The electron affinity of osmium is 1.08 eV. Vanadium's electron affinity is 0.53 eV.